When V2WO6 (P4_2/mnm) is calculated with r2SCAN+U+rVV10, the volume is 10.6 Å³ per atom. As measured, V2WO6 (P42/mnm) has a volume of 10.55 Å³/atom (diffraction).
We ran DFT-HSE06 on the Cl_C-Be_Si associate in 4H-SiC (P6_3mc) and found that its binding energy (positive if they attract) (Fermi level at the valence band's top) is 3.03 eV, its binding energy (positive if they attract) (Fermi level at mid-gap) is 4.51 eV, its binding energy (positive if they attract) (Fermi level at the conduction band's bottom) is 2.11 eV and its binding energy (positive if they attract) (between neutral defects) is 6.95 eV.